Within r²SCAN, WFeC [Pnma] is found to have an average volume per atom of 10.4 Å³ per atom.

Within r²SCAN, Zr$_{2}$ON$_{2}$ [Cc, #9] is found to have an average Zr Bader charge of 2.45 e, an average O Bader charge of -1.40 e and an average N Bader charge of -1.75 e.

CaCuO2 [P21/m] was studied in r2SCAN+U, where its maximum sphere-projected spin moment equals 0.60 μ_B. Experiment gives CaCuO2 (P4/mmm) an ordered moment of 0.51 μB (for Cu).

Cd6PdO8 [Fm-3m] was studied in r²SCAN, where its computed energy gap equals 0.57 eV.

Within r²SCAN, SnHgSrBa [F-43m, #216] is found to have a computed lowest direct bandgap of 0.566 eV.

Heusler AlTiCu$_{2}$ was studied in r²SCAN, where its highest phonon energy ħω_max equals 41 meV.

Within r2SCAN+rVV10, Cs2MnRhS4 [C2/c] is found to have a shortest Mn–S bond length of 2.21 Å, a shortest Rh–S bond length of 2.26 Å and a shortest Cs–S bond length of 3.43 Å.

Within r2SCAN+SOC, SnPb$_{3}$Te$_{4}$ [Pm-3m, #221] (remark: The undoped crystal's own electrons and holes change the coefficient by 10 μV/K or more up to 10¹⁹ per cm³ at 300 K, up to 10²⁰ at 600 K and up to 10²⁰ at 900 K, and the second set's often at heavier doping and lower temperature too. Those values, of which some even have their sign reversed, hang on the overlap, and on giving electrons and holes the same relaxation time. r2SCAN can close a real gap. HSE06 gives these bands no gap) is found to have an intrinsic σ/τ at 300 K of 3.0 ×10¹⁸ per Ω m s, an intrinsic σ/τ at 600 K of 4.7 ×10¹⁸ per Ω m s and an intrinsic σ/τ at 900 K of 7.8 ×10¹⁸ per Ω m s.

Within r2SCAN+rVV10, SrHPO$_{3}$·H$_{2}$O [P2$_{1}$/c, #14] is found to have a computed energy gap of 6.44 eV.

Within r2SCAN+rVV10 with HSE06 band edges, the LaPO$_{4}$(001)–Ir(111) interface is found to have an n-type SBH of 3.80 eV.

Within r2SCAN+D4, AuNCO [Cmcm, #63] is found to have a frequency of the lowest Γ-point optical mode (negative values denote imaginary frequencies) of 25.75 cm⁻¹, an orientationally averaged electronic relative permittivity ε$_{r}$,∞ of 5.377 and a zero-frequency electronic refractive index (directional average) of 2.319.

Within r2SCAN+rVV10, AgRbSb$_{2}$S$_{4}$ [C2/c, #15] is found to have a computed minimum vertical band gap in the presence of SOC of 1.59 eV.

NiLaCa$_{2}$Ba [P4/mmm, #123] was studied in r²SCAN, where its magnitude of e²qQ/h at the Ca site equals 4.62 MHz, its frequency of the uppermost Ca NQR line equals 0.988 MHz, its EFG V$_{zz}$ (La) equals -2.45 ×10²¹ V/m², its EFG asymmetry parameter η at the La site equals 0.00, its magnitude of e²qQ/h at the La site equals 12.2 MHz and its frequency of the uppermost La NQR line equals 2.61 MHz.

PbSn$_{2}$Fe$_{3}$ [P-6m2, #187] was studied in MACE-MPA-0 (machine-learned potential) (remark: without LO-TO splitting), where its highest optical phonon frequency at Γ equals 183 cm⁻¹.

Within r2SCAN with HSE06's shift, glassy As$_{0.44}$Se$_{0.31}$Ge$_{0.25}$ (remark: a learned potential made the glass) is found to have a refractive index n at λ = 1550 nm of 3.473.

Within vdW-DF2, AlCl₃ [R3̄, no. 148] is found to have an average volume per atom of 23.4 Å³ per atom. Experimentally, AlCl3 (C2/m) has a volume of 22.09 Å³/atom (diffraction).